We ran r2SCAN meta-GGA on Ba5Sr (#65) and found that its Vzz(Sr) is 1.17 ×10²¹ V/m², its Sr quadrupolar asymmetry parameter ηQ is 0.44, its magnitude of e²qQ/h at the Sr site is 8.62 MHz and its highest Sr NQR frequency is 1.41 MHz. We ran r2SCAN+rVV10 on Tl2Cd5Se8 (I-4m2) and found that its bulk modulus B is 40 GPa. When Ba3Mg3Pd3Zn2Cd (Cm) is calculated with BEEF-vdW, the ΔEf is -0.45 eV atom⁻¹. When UNiAs2 (#129) is calculated with LDA+SOC (remark: not the ground state), the magnetic moment is 0.22 μB per atom. When La6Si2Sb (#71) is calculated with r2SCAN meta-GGA, the antimony 5s occupation number per atom is 1.5, the EF-referenced center of mass of the occupied Sb 5s partial DOS is -9.40 eV, the antimony 5p occupation number per atom is 3.6 and the EF-referenced center of mass of the occupied Sb 5p partial DOS is -2.71 eV. When C7H10FO7PS (P-1) is calculated with r2SCAN+rVV10, the ΔE_hull is 188 meV atom⁻¹, the cohesion energy is 4.67 eV atom⁻¹ and the density is 1.87 g cm⁻³. We ran HSE06+D3(BJ) on a neutral O_i center in LaGeI (#164) (24-atom simulation cell, with respect to the elemental phases) (remark: doubtful: it includes the strain energy of another functional's geometry) and found that its E_form is -3.86 eV. When FePd6Ag3 (#11) is calculated with r2SCAN meta-GGA, the g(EF) is 0.50 per eV per atom. When NaAgZnF4 (#74) is calculated with r2SCAN meta-GGA, the Vzz(Na) is -1.19 ×10²¹ V/m², the Na quadrupolar asymmetry parameter ηQ is 0.86, the magnitude of e²qQ/h at the Na site is 3.00 MHz, the highest Na NQR frequency is 1.67 MHz, the Vzz(Ag) is 3.44 ×10²¹ V/m² and the Ag quadrupolar asymmetry parameter ηQ is 0.19. We ran r2SCAN meta-GGA on RbAg2AuS2 (#12) (+0.8% isotropic strain within the (010) plane) and found that its atomic volume is 28.7 Å3/atom. We ran r2SCAN+rVV10 on C10H9N3OS (#2) and found that its hole mass 6° off the a-axis is 3.4 m₀ and its hole effective mass at 8° from [111] is 22 m₀. When SrAu3Sn2 (#12) is calculated with r2SCAN meta-GGA, the D(EF) with spin-orbit interaction is 0.30 per eV per atom. When Ba3NiRu2Ir3As6 (#22) (+2.4% isotropic strain within the (100) plane) is calculated with DFT (PBEsol), the density of states within about 0.4 eV of the Fermi energy is 0.608 states/eV per atom, the energy difference ΔE with respect to the unstrained lattice is 11.61 meV atom⁻¹ and the mean biaxial stress (tension positive) is 3.530 GPa. When Nb (#223) is calculated with MACE-MPA-0 (machine-learned potential), the atomic volume is 18.8 Å3/atom. When Nb (Im-3m) is measured, the volume is 18.07 Å³/atom (diffraction). When La2Cu4AuSi3 (P-4m2) is calculated with r2SCAN meta-GGA, the La 5d partial density of states at the Fermi level per eV per La atom is 0.58, the La 4f partial density of states at the Fermi level per eV per La atom is 0.080, the Cu 3d partial density of states at the Fermi level per eV per Cu atom is 0.11, the Au 5d partial density of states at the Fermi level per eV per Au atom is 0.085 and the Si 3p partial density of states at the Fermi level per eV per Si atom is 0.37. When CoPdPt2N (#123) (lattice fixed to that of CoPdNi2N) is calculated with r2SCAN+SOC, the density of states within about 0.2 eV of the Fermi energy is 0.696 states/eV per atom, the maximum atom-resolved spin moment is 1.735 μ_B and the highest atom-resolved orbital moment mL in absolute value is 0.057 μ_B. We ran MACE-MPA-0 (machine-learned potential) on V2Nb2Ge3 (#166) and found that its atomic volume is 16.9 Å3/atom. We ran r2SCAN meta-GGA on Na2HgF6 (101) (#58) and found that its surface ionisation energy is 8.70 eV. We ran r2SCAN meta-GGA on a neutral V_Cr center (14-fold site) in Nb4WCr3N4 (#38) (24-atom simulation cell, with respect to the elemental phases) and found that its E_form is 2.98 eV. When Tc6PdPt (#187) is calculated with r2SCAN meta-GGA, the ε′(633 nm) is 13 and the imaginary part of the dielectric function at 633 nm is 49. We ran r2SCAN meta-GGA on Rb3InO3 (#12) and found that its electron effective mass along an axis tilted 13 degrees from [101] is 0.39 m₀, its effective mass of electrons along the crystallographic b axis is 0.41 m₀ and its electron effective mass along an axis tilted 7 degrees from [10−1] is 0.49 m₀. When LiGdRhSb (#216) is calculated with r2SCAN shifted to the HSE06 gap, the α_direct at λ = 589 nm is 33 per μm and the photovoltaic efficiency limit of a 0.5 μm film from direct optical transitions is 24.1 %. We ran PET-OMAD-S (machine-learned potential) on ZrAuGa2 (#123) and found that its atomic volume is 17.1 Å3/atom. We ran SevenNet-l3i5 (machine-learned potential) on CaRhF6 (#148) and found that its ΔEf is -2.47 eV atom⁻¹.